CuWO4 [P-1] by r²SCAN -> pressure coefficient of the band gap dE_g/dP 4.0 meV/GPa, calculated slope of Eg versus the natural logarithm of volume -0.22 eV, calculated direct-gap volume deformation potential aV 0.50 eV, logarithmic derivative of the magnetic moment with respect to volume 0.03, bulk modulus −V(∂P/∂V) 56.2 GPa; vs measured: CuWO4 (triclinic cuproscheelite, P-1): bulk modulus 139 GPa (high-pressure powder x-ray diffraction)